DFT results

We ran r2SCAN+rVV10 on GaLiI3 (space group P21/m) and found that its K0 is 15 GPa. When Sn5Ga2Y4 (space group P2/m) is calculated with r2SCAN, the K0 is 68 GPa. We ran r2SCAN on Mn2AgLi2SiTe6 (space group C2) and found that its K0 is 32 GPa. When ZrYSe3 (space group C2) is calculated with r2SCAN+rVV10, the K0 is 56 GPa. Experimentally, CaSnO3 (Pnma) has a bulk modulus of 166 GPa (powder, ultrasonic interferometry). We ran r2SCAN+D4 on CaSnO3 (calcium stannate) (space group Pnma) and found that its K0 is 169 GPa. We ran SevenNet-l3i5 (machine-learned potential) on ZnNbHfC (space group P-3m1) and found that its K0 is 153 GPa. When Ca4Al2Ge2AsP (space group Pm) is calculated with MACE-MPA-0 (machine-learned potential), the K0 is 46 GPa. When AuMg2LaGe (space group I4mm) is calculated with r2SCAN, the K0 is 71 GPa. We ran r2SCAN on NbTi4N4 (space group C2/m) and found that its K0 is 238 GPa. We ran PET-OMAD-S (machine-learned potential) on PbNa2Br4 (space group Cmmm) and found that its K0 is 12 GPa. We ran r2SCAN+rVV10 on MoTa2Se6 (space group C2/m) and found that its K0 is 42 GPa. When Zn5Au2La (space group Immm) is calculated with r2SCAN, the K0 is 91 GPa. We ran r2SCAN on BiReO4 (space group Cmcm) and found that its K0 is 148 GPa. When MgMo2O10P2 (space group P1) is calculated with r2SCAN+U, the K0 is 90 GPa. We ran MACE-MPA-0 (machine-learned potential) on MoDyO4 (space group I41/amd) and found that its K0 is 118 GPa. We ran PBEsol on GaTi3N2 (space group P63/mmc) and found that its K0 is 195 GPa.